Computed values

r2SCAN gives RbAlAsH (space group P63mc, No. 186) an elastic constant C33 of 55.53 GPa, an elastic constant C44 of 23.32 GPa, a Poisson's ratio (Hill average) of 0.230, a longitudinal speed of sound in a polycrystal of 4.580 km/s, a transverse speed of sound in a polycrystal of 2.712 km/s and an elastic Debye temperature of 313.3 K. RPBE gives L12 ZrRh3 an elastic constant C33 of 298 GPa, an elastic constant C44 of 134 GPa and an elastic constant C66 of 134 GPa. PBEsol gives KBiSSe (space group R3m) an elastic constant C33 of 58.74 GPa, an elastic constant C44 of 24.67 GPa, a Poisson's ratio (Hill average) of 0.256, a longitudinal speed of sound in a polycrystal of 3.587 km/s, a transverse speed of sound in a polycrystal of 2.054 km/s and an elastic Debye temperature of 223.3 K. rVV10 gives NbW3S8 (space group R-3m) an elastic constant C33 of 59.81 GPa, an elastic constant C44 of 10.00 GPa, a highest zone-centre vibration of the computed cell of 375.5 cm⁻¹ and a Poisson's ratio (Hill average) of 0.249. r²SCAN+D3 gives KNbO3 (space group Pm-3m) an elastic constant C33 of 436 GPa, an elastic constant C44 of 102 GPa and an elastic constant C66 of 102 GPa. When KNbO3 (Pm-3m) is measured, the C44 is 90 GPa (cubic, high-temperature cubic phase). RPBE gives buetschliite (K2Ca(CO3)2) an elastic constant C33 of 28.8 GPa, an elastic constant C44 of 8.9 GPa and an elastic constant C66 of 32.2 GPa. revPBE gives andradite (Ca3Fe2Si3O12) an elastic constant C33 of 224 GPa, an elastic constant C44 of 68.4 GPa and an elastic constant C66 of 68.4 GPa. Experimentally, it has a C44 of 85 GPa (andradite, garnet, single crystal, 298 K, 96 mol% andradite). PBEsol predicts that CaTa2O6 (space group P4/mmm, No. 123) has an elastic constant C33 of 472.1 GPa, an elastic constant C44 of 53.55 GPa, a Poisson's ratio (Hill average) of 0.303, a longitudinal speed of sound in a polycrystal of 7.051 km/s, a transverse speed of sound in a polycrystal of 3.746 km/s and an elastic Debye temperature of 524.3 K. vdW-DF-cx gives AlB2-type ScB2 an elastic constant C33 of 380 GPa, an elastic constant C44 of 191 GPa and an elastic constant C66 of 227 GPa. MS2 predicts that Ti2SnC MAX phase has an elastic constant C33 of 281 GPa, an elastic constant C44 of 103 GPa and an elastic constant C66 of 97.2 GPa. r²SCAN+rVV10 gives CdSiP2 (space group I-42d) an elastic constant C33 of 111 GPa, an elastic constant C44 of 57.6 GPa and an elastic constant C66 of 53.9 GPa. vdW-DF2 predicts that tetragonal CsPb2Br5 (space group I4/mcm, No. 140) has an elastic constant C33 of 17.7 GPa, an elastic constant C44 of 8.0 GPa and an elastic constant C66 of 13.8 GPa. PBEsol predicts that Ti7Cr6 (space group R-3m, No. 166) has an elastic constant C33 of 247.1 GPa, an elastic constant C44 of 32.26 GPa, a Poisson's ratio (Hill average) of 0.385, a longitudinal speed of sound in a polycrystal of 6.220 km/s, a transverse speed of sound in a polycrystal of 2.686 km/s and an elastic Debye temperature of 375.8 K. PBE0 predicts that Ba (space group Im-3m, No. 229) has an elastic constant C33 of 11.0 GPa, an elastic constant C44 of 10.5 GPa and an elastic constant C66 of 10.5 GPa. Experimentally, Ba (Im-3m) has a C44 of 9.5 GPa (300 K, inelastic neutron scattering). revTPSS gives alpha-quartz-type GaAsO4 (space group P3121) an elastic constant C33 of 83.1 GPa, an elastic constant C44 of 25.8 GPa and an elastic constant C66 of 15.5 GPa. In experiments on it, the C33 is 103.5 GPa (single crystal, Brillouin spectroscopy), the C44 is 30.7 GPa (single crystal, Brillouin spectroscopy) and the C66 is 19.2 GPa (experiment quoted from Cambon et al.). PBEsol predicts that Cu5InP (space group P4/mmm, No. 123) has an elastic constant C33 of 189.3 GPa, an elastic constant C44 of 49.27 GPa, a Poisson's ratio (Hill average) of 0.343, a longitudinal speed of sound in a polycrystal of 4.921 km/s, a transverse speed of sound in a polycrystal of 2.407 km/s and an elastic Debye temperature of 338.7 K. HSE06 predicts that MgYRh2Sn2 (space group P-3m1, No. 164) (cell parameters taken from MgYRh2Ge2) has an elastic constant C33 of 180.1 GPa, an elastic constant C44 of 91.19 GPa, a Poisson's ratio (Hill average) of 0.330, a longitudinal speed of sound in a polycrystal of 5.402 km/s, a transverse speed of sound in a polycrystal of 2.722 km/s and an elastic Debye temperature of 351.1 K. r2SCAN gives orthorhombic CsPbBr3 (space group Pnma) an elastic constant C33 of 20.5 GPa, an elastic constant C44 of 5.9 GPa and an elastic constant C66 of 6.9 GPa. MS2 gives δ′-LiAl3 (space group Pm-3m) an elastic constant C33 of 153 GPa, an elastic constant C44 of 38.8 GPa and an elastic constant C66 of 38.8 GPa. r²SCAN+rVV10 gives Hf2TaPtS8 (space group P3m1, No. 156) an elastic constant C33 of 37.10 GPa, an elastic constant C44 of 13.11 GPa and a Poisson's ratio (Hill average) of 0.222. PBEsol gives Ni2Cu7 (space group P-62m, No. 189) an elastic constant C33 of 302.4 GPa, an elastic constant C44 of 23.96 GPa and a Poisson's ratio (Hill average) of 0.374. HISS predicts that Na2MnSnI6 (space group R3, No. 146) has an elastic constant C33 of 29.86 GPa, an elastic constant C44 of 9.14 GPa, a largest spin moment on one atom of 4.754 μB, a Poisson's ratio (Hill average) of 0.326, a longitudinal speed of sound in a polycrystal of 2.625 km/s and a transverse speed of sound in a polycrystal of 1.333 km/s. LDA predicts that Cd2HgZnTe4 (space group P-4m2) has an elastic constant C33 of 63.05 GPa, an elastic constant C44 of 23.08 GPa, a Poisson's ratio (Hill average) of 0.347, a longitudinal speed of sound in a polycrystal of 3.303 km/s, a transverse speed of sound in a polycrystal of 1.599 km/s and an elastic Debye temperature of 169.2 K. PBEsol gives RbKGeF6 (space group P312, No. 149) an elastic constant C33 of 17.85 GPa, an elastic constant C44 of 8.19 GPa, a Poisson's ratio (Hill average) of 0.318, a longitudinal speed of sound in a polycrystal of 3.176 km/s, a transverse speed of sound in a polycrystal of 1.642 km/s and an elastic Debye temperature of 204.8 K. RPBE gives Ti5Si3 (space group P63/mcm, No. 193) an elastic constant C33 of 256 GPa, an elastic constant C44 of 89.4 GPa and an elastic constant C66 of 82.2 GPa. In the lab, it shows a C33 of 268 GPa (hexagonal Ti5Si3, 298 K), a C44 of 93 GPa (hexagonal Ti5Si3, 298 K) and a C66 of 89.3 GPa (single crystal, rectangular parallelepiped resonance). r2SCAN predicts that SrAu3Ga2 (space group P6/mmm, No. 191) has an elastic constant C33 of 160.5 GPa, an elastic constant C44 of 32.10 GPa, a Poisson's ratio (Hill average) of 0.350, a longitudinal speed of sound in a polycrystal of 3.363 km/s, a transverse speed of sound in a polycrystal of 1.617 km/s and an elastic Debye temperature of 197.2 K. SOGGA11 predicts that SrNb2Si2C (space group P4/mmm) has an elastic constant C33 of 167.0 GPa, an elastic constant C44 of 69.11 GPa, a Poisson's ratio (Hill average) of 0.237, a longitudinal speed of sound in a polycrystal of 6.417 km/s, a transverse speed of sound in a polycrystal of 3.766 km/s and an elastic Debye temperature of 470.4 K. r²SCAN0 gives hcp Tb (remark: perhaps far from converged in the k-mesh) an elastic constant C33 of 96.3 GPa, an elastic constant C44 of 31.5 GPa and an elastic constant C66 of 32.3 GPa. In experiments on it, the C33 is 72.25 GPa (α, hcp, single crystal, 300 K, adiabatic) and the C44 is 21.8 GPa (hexagonal, single crystal, 298 K). r²SCAN+D4 predicts that β-AgI has an elastic constant C33 of 41.8 GPa, an elastic constant C44 of 3.8 GPa and an elastic constant C66 of 4.1 GPa. In experiments on it, the C33 is 35.4 GPa (wurtzite, 298 K), the C44 is 3.73 GPa (295 K) and the C66 is 3.99 GPa (wurtzite, 298 K). PBEsol gives B3GaP4 (space group P3m1, No. 156) an elastic constant C33 of 380.0 GPa, an elastic constant C44 of 88.97 GPa, a Poisson's ratio (Hill average) of 0.209, a Vickers hardness (empirical estimate) of 14.47 GPa, a longitudinal speed of sound in a polycrystal of 8.611 km/s and a transverse speed of sound in a polycrystal of 5.225 km/s. revTPSS gives Ti2AlC MAX phase (space group P63/mmc, No. 194) an elastic constant C33 of 289 GPa, an elastic constant C44 of 119 GPa and an elastic constant C66 of 127 GPa. r2SCAN predicts that dwornikite (NiSO4·H2O) has an elastic constant C33 of 101 GPa, an elastic constant C44 of 36.6 GPa and an elastic constant C66 of 25.6 GPa.